Calculated properties

MS-B86bl run on Ga₃Pt₂ (P3̄m1, No. 164) finished: volume = 16.3 Å³/atom [experiment: volume 15.95 Å³/atom (diffraction)]
HISS+SOC run on BaN₂ (C2/c, No. 15) finished: volume = 18.4 Å³/atom [experiment: volume 18.39 Å³/atom (295 K, diffraction)]
DFT-r2SCAN run on Ir₃Zn₅ (Cmmm, No. 65) finished: volume = 13.6 Å³/atom
rigid-ion Morse (force field) run on ordered Sr₀.₅Ca₀.₅O (P4̄m2, No. 115) finished: volume = 20.7 Å³/atom
DFT-HSE06 run on Ba₂SrIn₂P₄ (C2/m, No. 12) finished: volume = 28.2 Å³/atom
DFT-r2SCAN run on BaTa₂Nb₂O₆ (P4/mmm, No. 123) finished: volume = 13.0 Å³/atom
PET-OMat-S (machine-learned potential) run on Pt₃Te₂ (Cmcm, No. 63) finished: volume = 20.6 Å³/atom
WC run on Ba₂SrS₃ (P3̄m1, No. 164) finished: volume = 30.2 Å³/atom
DFT-r2SCAN run on Sn₂OF₅ (C2/m, No. 12) finished: volume = 14.3 Å³/atom [experiment: volume 14.19 Å³/atom (293 K, diffraction)]
DFT-HSE06 run on In₂GaAlP₄ (Pm, No. 6), under uniaxial strain of -2% in the [010] direction finished: volume = 22.8 Å³/atom
r²SCANh run on Ba4TiN4 (P-1) finished: volume = 21.2 Å³/atom
r²SCAN+rVV10 run on CdIn6Br8 (R-3) finished: volume = 33.6 Å³/atom
SevenNet-l3i5 (machine-learned potential) run on CdO (F4̄3m, No. 216) finished: volume = 17.1 Å³/atom [experiment: CdO (Fm-3m): volume 12.94 Å³/atom (diffraction)]
DFT-r2SCAN run on Na₇Ca₂Pd (Cmcm, No. 63) finished: volume = 35.2 Å³/atom
DFT-r2SCAN run on LuCoC (P2₁/c, No. 14) finished: volume = 13.1 Å³/atom
r²SCAN+rVV10 run on InAlS₃ (Cmc2₁, No. 36) finished: volume = 22.3 Å³/atom